[vdW-DF] SrLaTi2O6 (Pmn21), neutral Sr-on-La antisite, 40-atom cell, from the pure elements (remark: doubtful: it includes the strain energy of another functional's geometry): formation energy E_f = -0.05 eV
[r²SCAN+rVV10] Si23.1Ca20.5O35.5N20.9 glass (remark: a learned potential made the glass): average Born effective charge of Ca = 2.39 e, average Born effective charge of N = -2.31 e, average Born effective charge of O = -1.97 e, average Born effective charge of Si = 2.99 e
[r²SCAN+rVV10] Ta2Se3 (10-1) [P21/m]/BaSiF6 (10-10) [R-3m] stack: smallest cross-interface atomic separation = 2.50 Å, potential step due to the interface dipole = 0.397 eV
[r²SCAN+rVV10] Rb2PdBr3F (Amm2): energy above the convex hull = 11 meV per atom, atomisation energy per atom = 3.23 eV/atom, density ρ = 4.26 g/cm^3
[r2SCAN] Cs4Br3I (Cmmm): CBM effective mass = 0.38 m₀
[HSE06] rhombohedral tin telluride: calculated band gap Eg = 0.34 eV [expt.: SnTe (Fm-3m): band gap 0.2 eV]
[r²SCAN with HSE06 band edges] Al2CS (P-4m2), nitrogen dopant on a carbon site (N_C), defect formation energy minimized over growth conditions: formation energy (charge +1, Fermi level at VBM) = -1.08 eV, formation energy (charge 0, Fermi level at VBM) = 0.07 eV
[r2SCAN] Zn2MgCa2 (Immm): DOS at the Fermi level = 0.51 per eV per atom
[r2SCAN] NiRbH3 (P63/mmc): formation energy from the elements = -0.26 eV/atom
[r2SCAN] B20 AlPt(100) (P213), outermost layer AlPt, subsurface AlPt: work function Φ = 4.48 eV
[HSE06] bixbyite indium oxide, complex formed by a fluorine dopant on an oxygen site and a vacant indium site (F_O–Va_In) (remark: the host may rearrange around F_O–v_In(+2)): M_tot (q = +2) = 2 μB
[r2SCAN] Zr4C2Sb (Cmcm): real permittivity ε′ at 633 nm = 2.4, Im(ε) at 633 nm = 14
[PET-OMat-S (machine-learned potential)] Co3VTe4 (P-43m): lowest optical phonon frequency at Γ (imaginary shown as negative) = 42.99 1/cm
[r2SCAN] Rh2CaO4 (Pnma), at T = 300 K: lattice thermal conductivity κL = 15 W/(m K), lattice contribution to thermal conductivity in the isotopically pure limit = 15 W/(m K), lattice thermal conductivity κL for 100 nm grains = 9.5 W/(m K), thermal diffusivity of the lattice = 5.1 mm²/s, isochoric heat capacity per unit volume = 2.88 MJ/(m³ K), heat-capacity-weighted anharmonic phonon linewidth as a percentage of frequency = 1.3
[r2SCAN] PaInCoS3 (Cmcm): mean atoms-in-molecules (AIM) basin volume for Co = 12.8 Å3, mean atoms-in-molecules (AIM) basin volume for In = 28.0 Å3, mean atoms-in-molecules (AIM) basin volume for Pa = 18.9 Å3, mean atoms-in-molecules (AIM) basin volume for S = 26.1 Å3
[HSE06] VMnF6 (P-1): magnitude of the largest Mn magnetic moment within atomic spheres = 4.23 μB, magnitude of the largest V magnetic moment within atomic spheres = 0.81 μB
[r2SCAN] GaInPoSe2 (Cc): lowest optical phonon frequency at Γ (imaginary shown as negative) = 32.31 1/cm
[r²SCAN+rVV10] HgY5Se4 (I4/m): Se-site Vzz = -2.16 ×10²¹ V/m², quadrupole asymmetry parameter for selenium = 0.66
[r2SCAN] Ru3Hf3GeAs2 (P-62m): per-atom electron population of the occupied Hf(5d) states = 3.1, occupied Hf 5d band centre relative to EF = -3.34 eV, per-atom electron population of the occupied Ru(4d) states = 7.4, occupied Ru 4d band centre relative to EF = -2.85 eV, per-atom electron population of the occupied Ge(4s) states = 1.3, occupied Ge 4s band centre relative to EF = -10.29 eV
[r²SCAN+U shifted to the HSE06 gap] ScMnNaF6 (P42nm): long-wavelength refractive index = 1.46, optical permittivity ε_opt = 2.13, refractive index at 589 nm = 1.47, Δn(λ → ∞) = 0.024, birefringence Δn at 589 nm = 0.025, νd = 70
[r²SCAN+U] CoCuK2F6 (P4/mmm): DOS at the Fermi level = 0.10 per eV per atom
[r2SCAN] Ga2ZnGeN4 (Pmn21), elements: metals: lowest energy change on exchanging the positions of two dissimilar atoms = 0.45 eV
[DSH] CsSbSe2 (R3m): calculated band gap Eg = 1.15 eV
[r2SCAN] DyPtAl (Pnma): absorption cross section per unit volume of a small sphere in water from 400 to 700 nm = 20 μm²/μm³, absorption cross section per unit volume of a small sphere in water from 700 to 1350 nm = 5.0 μm²/μm³